## CeZnIn (space group P6₃/mmc, hexagonal)
HISS results
theoretical band gap: 0.00 eV

## Sc₈Zn₂In (space group C2/m, monoclinic)
r2SCAN results
energy of formation: -0.25 eV/atom

## Ag3InGa2Se6 (space group I-4)
r2SCAN+rVV10 and r2SCAN results
electron Frohlich coupling: 0.242
electron polaron binding: 5.8 meV
electron polaron mass: 0.091 m_e
hole Frohlich coupling: 0.529
hole polaron binding: 13 meV
mean longitudinal polar phonon: 24 meV

## Ba₃Ni₂O₆ (space group I4/mmm, tetragonal)
HSE06 results
density of states within about 0.4 eV of the Fermi level: 0.228 states/eV per atom
spin polarisation near the Fermi level: 79.62 %
largest spin moment on one atom: 1.204 μB

## CsPbTlCl₆ (space group P312, trigonal)
PBEsol results
energy of formation: -1.21 eV/atom

## RhPt₃ (space group Pmmn, orthorhombic)
HSEsol results
volume: 14.5 Å³/atom

## MgPb₂S₂Se (space group P3̄m1, trigonal), (112̄0) facet, film thickness 8.1 Å
PBEsol results
surface electron affinity: 3.41 eV

## YPd₂Sn₂ (space group P4/nmm, tetragonal)
r2SCAN results
elastic constant (C11): 126 GPa
elastic constant (C12): 79.8 GPa
elastic constant (C13): 98.5 GPa
elastic constant (C33): 144 GPa
elastic constant (C44): 18.8 GPa
elastic constant (C66): 27.8 GPa

## Sr₂ZnCuAs₂ (space group P6̄m2, hexagonal)
r2SCAN results
density of states within about 0.2 eV of the Fermi level: 0.412 states/eV per atom
Drude plasma energy (mean over directions): 2.700 eV
Drude plasma energy (in the basal plane): 3.271 eV
Drude plasma energy (along c): 0.686 eV
resistivity times mean free path, ρλ (mean over directions): 28.57 10⁻¹⁶ Ω m²
resistivity times mean free path, ρλ (in the basal plane): 19.52 10⁻¹⁶ Ω m²

## Pt₃In (space group Cmmm, orthorhombic)
LDA results
volume: 15.8 Å³/atom
measured: Pt3In (Pm-3m): volume 15.86 Å³/atom (diffraction)

## SrVHO₂ (space group P4/mmm, tetragonal)
r2SCAN results
shear modulus: 98.7 GPa
Young's modulus: 240 GPa
Poisson ratio: 0.21
density: 5.04 g/cm³
hydrostatic bulk modulus: 135 GPa
universal anisotropy index: 0.34

## SrSe₂ (space group Pnma, orthorhombic)
r2SCAN+rVV10 shifted to the HSE06 gap results
refractive index at long wavelengths: 3.80
electronic permittivity: 14.4
refractive index at 589 nm: 4.93
birefringence at long wavelengths: 1.520
birefringence at 589 nm: 3.978
onset of direct absorption at 1 per μm: 1.15 eV